Calculated properties

We ran PET-OMat-S (machine-learned potential) on Ga2Al2P3As in Pmm2 and found that its cell volume per atom is 21.5 Å^3/atom.

We ran r2SCAN on Pd2PtSb in P4/mmm and found that its compression modulus is 176 GPa.

Experimentally, Ag3SbS3 (P21/c) has a volume of 21.49 Å³/atom (diffraction). We ran r2SCAN on monoclinic silver orthothioantimonite (Ag3SbS3) in #14 and found that its cell volume per atom is 22.2 Å^3/atom.

We ran PBEsol on orthorhombic Pt3V2 in #71 and found that its cell volume per atom is 14.1 Å^3/atom.